Sr₂Co₂Si₂C in C2/m by r2SCAN → 3d-projected electron count per Co site in the occupied bands 7.9, centre of gravity of the occupied Co 3d states with respect to the Fermi energy -2.53 eV, 3p-projected electron count per Si site in the occupied bands 3.3, centre of gravity of the occupied Si 3p states with respect to the Fermi energy -2.76 eV, 2p-projected electron count per C site in the occupied bands 3.4, centre of gravity of the occupied C 2p states with respect to the Fermi energy -3.75 eV
Ir₃Pt deposited on a-Al₂O₃ by r2SCAN (remark: a learned potential made the glass) → electrode work function (WF) after interface cleavage 5.27 eV, unrelaxed work of separation 1.27 J/m2
wurtzite ZnO in P6₃mc, gallium dopant on a zinc site next to a nitrogen dopant on an oxygen site by PBE0 → trap level E_t − E_v (+1/0) 0.93 eV
V₃Si on Si(001), with Mo segregation by r2SCAN with HSE06 band edges (remark: this method failed its lab check) → n-SBH 0.51 eV, p-SBH 0.61 eV
Li3TbDy2Se6 in C2/m by r2SCAN shifted to the HSE06 gap → index of refraction at 589 nm for light polarized perpendicular to the ab-plane 2.54, refractive index along the a axis at 589 nm 2.70, refractive index n_b at 589 nm 2.70
(NO₂)AlF₄ in P2₁/c by r2SCAN+rVV10 → magnetization M 0.00 μB per atom
CsYO₂ in P6₃/mmc, P = 10 GPa by r2SCAN → bulk modulus K 131 GPa
IrSbTe in P213, Sb vacancy by HSE06 → trap level E_t − E_v (+1/0) 0.55 eV, donor ionization energy (+1/0) 0.71 eV
YPd6Ge4 in P-6m2 by r2SCAN → enthalpy of formation -0.67 eV atom⁻¹
L10 CoNi by PBEsol → density of electronic states g(E) within roughly 0.2 eV on either side of the Fermi level 1.091 states/eV per atom, Fermi velocity averaged over the Fermi surface 3.263 10⁵ m/s, degree of spin polarisation around E_F -73.30 %, maximum site-projected spin moment 1.743 Bohr magnetons; vs measured: CoNi (alloy, Fm-3m): ordered moment = 1.8 μB (for Co, neutron diffuse scattering)
Ag3NbSe2S2 in Cmm2, S vacancy, in the growth that favours it most by r2SCAN+rVV10 with HSE06 band edges → E_form at the VBM (q = +1) 2.51 eV, E_form at the VBM (q = 0) 2.05 eV, E_form at the VBM (q = -1) 4.09 eV
Hg₃Te₂S in Cmc2₁ by HSE06 → computed min. direct gap 0.13 eV, computed E_g^SOC 0.00 eV
ErNi2Si2 in I4/mmm by r2SCAN → resistivity × MFP, worst axis 11.6 ×10⁻¹⁶ Ω m²
InGa2Al2P5 in R3m by PBEsol → hole effective mass (harmonic mean over directions) 0.302 m0, Hill shear modulus 44.56 GPa, VRH-averaged elastic modulus E 113.0 GPa, C11 147.3 GPa, C12 50.50 GPa
KNO₂ in Cm, mobile holes (h⁺) by r2SCAN + spin-orbit coupling → Seebeck coefficient at 900 K and a carrier concentration of 1e+18 cm⁻³ 847 uV/K, Seebeck coefficient at 900 K and a carrier concentration of 1e+19 cm⁻³ 649 uV/K, Seebeck coefficient at 900 K and a carrier concentration of 1e+20 cm⁻³ 450 uV/K, Seebeck coefficient at 900 K and a carrier concentration of 1e+21 cm⁻³ 253 uV/K
Mg2Ir2Zn3 in C2/m by r2SCAN → CIELAB lightness L* 82, redness (a*) 2, CIELAB b* 5, C* 6
CsYMnBr₆ in P312 by r2SCAN+U+rVV10 shifted to the HSE06 gap → index of refraction at 589 nm for light polarized perpendicular to the c-axis 1.78, index of refraction for c-polarized light (589 nm) 1.76
Rb₂InBiBr₆ in R3 by HLE16 → hole effective mass (harmonic mean over directions) 0.398 m0
LiBr·2H₂O in P2₁/c by r2SCAN+rVV10 → 2p-projected electron count per O site in the occupied bands 5.0, barycentre of the filled part of the O 2p band referenced to the valence band edge E_v -4.34 eV, 1s-projected electron count per H site in the occupied bands 0.4, barycentre of the filled part of the H 1s band referenced to the valence band edge E_v -6.95 eV, 4p-projected electron count per Br site in the occupied bands 5.6, barycentre of the filled part of the Br 4p band referenced to the valence band edge E_v -0.61 eV
C12H12Br4O2 in C2/c by r2SCAN+rVV10 → splitting of the top two valence bands 0.21 eV
Sb₂SSeTe in P1, neutral sulfur vacancy (site 1 of 3), 30-atom supercell, elemental reference states by rVV10 (remark: doubtful: it relaxed to a cell whose proportions differ from the given one's by over 8%) → formation enthalpy 1.55 eV
La₂ScNi₂PtC₄ in Cm by r2SCAN → crystal density 7.57 g/cm³, energy of cohesion 6.22 eV atom⁻¹, density of states at the Fermi energy 0.462 per eV per atom
C₇H₁₃FeNO₉ in P1̄ by r2SCAN+U+rVV10 → shortest H–O bond length 0.97 angstrom, shortest H–C bond length 1.08 angstrom, shortest C–O bond length 1.25 angstrom, shortest N–C bond length 1.33 angstrom, distance between nearest carbon atoms 1.38 angstrom, shortest Fe–O bond length 2.03 angstrom
Sr2Sn2SeS3 in I4/mmm by PET-MAD-S 1.6 (machine-learned potential) (remark: without LO-TO splitting) → top zone-centre optical mode 247 cm⁻¹
Li₈SiO₆ in P6₃cm by r2SCAN → splitting of the top two valence bands 0.00 eV
Ca₃SiO in Imma by GW (G0W0@r2SCAN) → computed electronic band gap 0.96 eV; vs measured: band gap = 0.87 eV (powder, diffuse reflectance)
melt-quenched amorphous ZrB (atomic ratio Zr:B = 80:20) by r2SCAN (remark: a learned potential made the glass; this method failed its lab check) → total thermal conductivity κ_tot at 100 K 1.91 W/(m·K), total thermal conductivity κ_tot at 150 K 2.69 W/(m·K), total thermal conductivity κ_tot at 200 K 3.44 W/(m·K), total thermal conductivity κ_tot at 250 K 4.18 W/(m·K), total thermal conductivity κ_tot at 400 K 6.42 W/(m·K), total thermal conductivity κ_tot at 500 K 7.94 W/(m·K)
Sr₂ZnCoO₂Se₂ in P3m1 by r2SCAN → u_rms,∥c(Sr, 298 K) 0.112 angstrom, root mean square atomic displacement (Sr, ⊥ c, 298 K) 0.091 angstrom, u_rms,∥c(Zn, 298 K) 0.096 angstrom, root mean square atomic displacement (Zn, ⊥ c, 298 K) 0.113 angstrom, u_rms,∥c(Co, 298 K) 0.096 angstrom, root mean square atomic displacement (Co, ⊥ c, 298 K) 0.098 angstrom
Cu3InTiS4 in P21/m by r2SCAN → barycentre of the filled part of the Ti 3d band referenced to the valence band edge E_v -2.81 eV, 3p-projected electron count per S site in the occupied bands 4.8, barycentre of the filled part of the S 3p band referenced to the valence band edge E_v -3.65 eV
amorphous Hf56La23Al21 oxide by r2SCAN+rVV10 (remark: a learned potential made the glass) → volumetric mass density 7.61 g/cm³
FeCl₂F₆ in R3̄ by rev-vdW-DF2 → density of electronic states g(E) within roughly 0.2 eV on either side of the Fermi level 0.575 states/eV per atom, degree of spin polarisation around E_F 97.03 %, maximum site-projected spin moment 2.242 Bohr magnetons
ErAu in Pm-3m by r2SCAN → imaginary part of the dielectric constant due to interband transitions at 3 eV 6.9, imaginary part of the dielectric constant due to interband transitions at 5 eV 6.5